Simulation summary

formula & space group & system & lab value & method & remark & result \\
\hline
I4/mcm CuAl2(101) on I4/m Ti5Te4(110) & - & - & - & r²SCAN+rVV10 & - & work of separation 0.995 J m-2; d_min (film–substrate) 2.53 Å; interfacial contact potential 0.900 eV \\
SiO₂(101) [P4₁2₁2]/rhombohedral ZnSnF₆(011̄2) & - & - & - & r²SCAN+rVV10 & - & d_min (film–substrate) 1.58 Å \\
WTiO4 & I-4m2 & F substituting for O (next to 2 Ti and 1 W), 12.5% F & - & r2SCAN meta-GGA & - & average DOS within approximately ±0.4 eV of the Fermi level 0.182 states/eV per atom \\
Sc₂TaCo & #44 & (010) biaxial strain, ε∥ = +2%, ε⊥ = 0 & - & r²SCAN-L & - & average DOS within approximately ±0.2 eV of the Fermi level 0.844 states/eV per atom; ⟨vF⟩ 2.659 10⁵ m/s \\
CaMg₂Ga₆ & #191 & - & - & r2SCAN meta-GGA & - & mean Ca Bader volume 13.6 Å3; mean Mg Bader volume 7.5 Å3; mean Ga Bader volume 24.8 Å3 \\
Zn₂STe & #156 & - & - & GW (G0W0 from HSE06) & - & computed minimum direct band gap 1.748 eV \\
beta-hafnium molybdate & - & -1% equibiaxial strain in (001) & - & r2SCAN meta-GGA & - & energy relative to the unstrained structure 1.729 meV/atom; ⟨σ∥⟩ (tension positive) -2.189 GPa \\
Ni₅Pt₆ & #1 & - & - & r2SCAN meta-GGA & - & shear modulus 80 GPa; Young's modulus E 215 GPa \\
BAsSe3 & C2/m & - & - & HSE06 hybrid DFT & - & computed band-gap energy 0.96 eV \\
CsNa₂P₁₁ & #4 & - & - & r2SCAN meta-GGA & - & decomposition energy ΔEd (compound minus competing phases) 10 meV/atom \\
Ca3BiAs & Pmmn & - & - & r²SCAN + SOC & The undoped crystal's own electrons and holes change the coefficient by 10 μV/K or more up to 10¹⁹ per cm³ at 900 K, and the second set's often at heavier doping and lower temperature too. Those values, of which some even have their sign reversed, hang on the gap, and on giving electrons and holes the same relaxation time. r2SCAN usually makes a gap too narrow. HSE06 gives these bands a gap of 0.90 eV & intrinsic electrical conductivity divided by the relaxation time at 600 K 0.0043 ×10¹⁸ per Ω m s; intrinsic electrical conductivity divided by the relaxation time at 900 K 0.092 ×10¹⁸ per Ω m s \\
Mg₂FeNb₂O₈ & #15 & - & - & r²SCAN+U & - & atomic volume 11.2 Å3/atom \\
Ni₁₅Zn₄Al & #123 & - & - & r2SCAN meta-GGA & - & Fermi-level DOS projected onto Ni 3d orbitals (per eV per Ni atom) 0.65; Fermi-level DOS projected onto Zn 3d orbitals (per eV per Zn atom) 0.023; Fermi-level DOS projected onto Al 3p orbitals (per eV per Al atom) 0.14 \\
Ca₂NiO₃Br & #129 & - & - & r²SCAN+U+rVV10 & - & area-normalized exfoliation energy 18.2 meV/Å^2; energy per atom required to isolate a layer from the bulk 18 meV/atom; monolayer density of states at the Fermi level 0.15 per eV per atom; VB–CB overlap (monolayer) 0.41 eV \\
Ni₂Au₃CuSn₆ & #162 & +0.5% equibiaxial strain in (0001) & - & r2SCAN meta-GGA & - & energy relative to the unstrained structure 0.396 meV/atom; ⟨σ∥⟩ (tension positive) 0.809 GPa \\
SrNbSbO₆ & #163 & - & - & r2SCAN meta-GGA & - & static εr 14.3 \\
BaAgTeF & #129 & Te(F), at the chemical potential limit most favorable to the defect & - & r²SCAN+rVV10 with HSE06 band edges & further charges may be stable & charge-state -1 formation energy (EF at the VB maximum) 4.24 eV \\
SrMgNiH₄ & #198 & V(H), 4a site at (0.93, 0.93, 0.93) & - & r²SCAN with HSE06 band edges & further charges may be stable & ZPL energy for electron capture by the +1 charge state 1.55 eV; lattice relaxation energy for electron capture by the +1 charge state 0.40 eV; mean phonon energy Eph for capture of an electron by the +1 charge state 41 meV; lower bound to the Huang-Rhys S factor for electron capture at a centre in charge state +1 9.8; classical barrier for electron capture by multiphonon emission at a center of charge +1 0.81 eV; free-to-bound emission peak (radiative electron capture, initial q = +1) 1.14 eV \\
YScAu₄ & #12 & - & - & r2SCAN meta-GGA & - & heat of formation -0.90 eV atom⁻¹ \\
Mg₂Zr₂Au₂AgZn & #115 & - & - & PET-MAD-S 1.6 (machine-learned potential) & - & atomic volume 18.5 Å3/atom \\
HfNb₃V₈ & #156 & - & - & r2SCAN meta-GGA & - & Fermi-level DOS projected onto Hf 5d orbitals (per eV per Hf atom) 1.03; Fermi-level DOS projected onto Nb 4d orbitals (per eV per Nb atom) 0.75; Fermi-level DOS projected onto V 3d orbitals (per eV per V atom) 1.14 \\
BaCaO2 & Pnma & Ba vacancy & - & HSE06 hybrid DFT & - & (0/2-) CTL above the VBM 0.69 eV; (0/2-) CTL below the CBM 3.57 eV \\
Co2C & Pnnm & -0.75% uniaxial strain along [100] & unstrained Co2C (Pnnm): volume 9.38 Å³/atom (diffraction) & PET-OMAD-S (machine-learned potential) & - & atomic volume 8.7 Å3/atom \\
SrPd₄Ge & #12 & - & - & r2SCAN meta-GGA & - & volume-normalized absorption cross section of a small nanosphere in water (400–700 nm) 22 μm²/μm³; volume-normalized absorption cross section of a small nanosphere in water (700–1350 nm) 5.9 μm²/μm³ \\
Ca₃NiCu & #11 & - & - & r2SCAN meta-GGA & - & ħω_p 2.30 eV; r.m.s. Fermi speed 2.91 ×10⁵ m/s; ρ·λ 31.0 ×10⁻¹⁶ Ω m²; ωp,min 2.24 eV; maximum plasma energy ħω_p 2.35 eV; ρ0λ along the best axis 26.0 ×10⁻¹⁶ Ω m² \\
C₁₀H₁₁NO₂S & #2 & - & - & r²SCAN+rVV10 & - & hole mass 4° off [011] 12 m_e; hole mass 20° off the a-axis 20 m_e; hole mass 19° off [11̄1] 36 m_e \\
Rb₂CrSnF₆ & #12 & - & - & r²SCAN+U & - & formation energy relative to the convex hull 160 meV/atom; theoretical density 4.29 g/cc; ΔEf with SOC -2.703 eV atom⁻¹ \\
mullite-type Bi₂Al₄O₉(100) on top of cubic InP(110) & - & - & - & r²SCAN+rVV10 with HSE06 band edges & - & valence band discontinuity ΔEv (positive if higher in Bi₂Al₄O₉) -1.39 eV; conduction band discontinuity ΔEc (positive if higher in Bi₂Al₄O₉) 1.09 eV \\
TaNb₂O₇F & #65 & - & - & r2SCAN meta-GGA & - & number of 5d electrons per tantalum atom in filled states 2.2; band center ε_5d − E_VBM of occupied Ta states -4.05 eV; number of 4d electrons per niobium atom in filled states 2.4; band center ε_4d − E_VBM of occupied Nb states -4.14 eV; number of 2p electrons per oxygen atom in filled states 4.8; band center ε_2p − E_VBM of occupied O states -2.67 eV \\
CdZnSeTe & P3m1 & -3% biaxial strain in the (0001) plane & - & DFT (PBEsol) & - & energy relative to the unstrained structure 14.38 meV/atom; ⟨σ∥⟩ (tension positive) -2.812 GPa \\
TlIn₄Cl₅ & #87 & - & - & r²SCAN+rVV10 & - & mean Bader charge on thallium atoms 0.73 e; mean Bader charge on indium atoms 0.78 e; mean Bader charge on chlorine atoms -0.77 e \\
ScZrInB₃ & #164 & - & - & r2SCAN meta-GGA & the magnetic order is undecided & magnetic moment 0.06 μ_B/atom \\